DFT results

1. magnesium indium oxide (MgIn2O4) [Cmce, no. 64], fixed MgLa2O4 cell: HSE theoretical minimum direct band gap 1.584 eV
2. InGaAs2 [P-4m2, no. 115], (100) surface plane, 10.4 Å thin film: GGA-PBEsol theoretical minimum direct band gap 0.677 eV [observed: bulk Ga0.5In0.5As (alloy, F-43m): band gap 0.75 eV]
3. CaNbNO2 [P4mm, no. 99]: HSE theoretical minimum direct band gap 3.350 eV
4. Ag2MoTe4 [I-42m, no. 121]: M05-2X theoretical minimum direct band gap 2.943 eV
5. In2HfBr2I4 [C2/m, no. 12]: HSE theoretical minimum direct band gap 2.940 eV, directionally averaged hole effective mass (harmonic mean) 0.813 mₑ
6. B2SbAs [Cm, no. 8]: GLLB-SC theoretical minimum direct band gap 0.920 eV
7. Cs2CuAuCl6 [I4/mmm, no. 139], (100) surface plane, 14.2 Å thin film: HSE theoretical minimum direct band gap 1.686 eV
8. InAlN2 [P3m1, no. 156], uniaxial strain ε = +1% along [0001]: WC theoretical minimum direct band gap 0.854 eV [observed: Al0.5In0.5N (alloy, wurtzite, P63mc): optical gap 2.56 eV (film, sputtered on sapphire, degenerate n-type 10^20-10^21 cm-3, Burstein-Moss shifted)]
9. C18H12N4 [P-1, no. 2], under 1.5 GPa pressure: HSE06+D3 theoretical minimum direct band gap 2.162 eV
10. Pb2MgI6 [P-31m, no. 162]: evGW0@r²SCAN theoretical minimum direct band gap 3.874 eV
11. C3Si [Pmma, no. 51], (001) plane strained biaxially by +4.5%: GFN1-xTB (tight binding) theoretical minimum direct band gap 1.778 eV
12. GeSe [R-3m]: HSE theoretical minimum direct band gap 0.390 eV [observed: GeSe (Pnma): smallest direct gap 1.15 eV (single crystal, room-temperature absorption)]